## InSc7 [No. 225]
DFT-r2SCAN results
bare intraband plasma frequency ħω_p: 2.34 eV
lowest volume plasmon energy Ep: 12.87 eV
plasmonic figure of merit −ε′/ε″ at 633 nm: 0.62
solar absorptance of an opaque sample: 40 %
VLT (10 nm film): 40 %
mean imaginary dielectric constant ε₂ due to interband transitions at wavelengths of 800 to 2500 nm: 46

## SnCoF7 [No. 14]
r2SCAN+U+rVV10 results
heat of formation: -2.41 eV atom⁻¹

## Ru2LaSiAs [No. 107], neutral Si monovacancy (V_Si), 25-atom cell, chemical potentials of the pure elements
PET-OMAD-S (machine-learned potential) results
formation energy E_f: 4.12 eV

## 2H delafossite AlCuO2, under biaxial strain of -3.6% in the (11-20) plane
PBEsol+D3(BJ) results
direction-averaged optical dielectric constant: 5.705
direction-averaged n(0): 2.388
experiment: unstrained AlCuO2 (R-3m): electronic permittivity 3.6 (single crystal, along c, refractive index from interference fringes)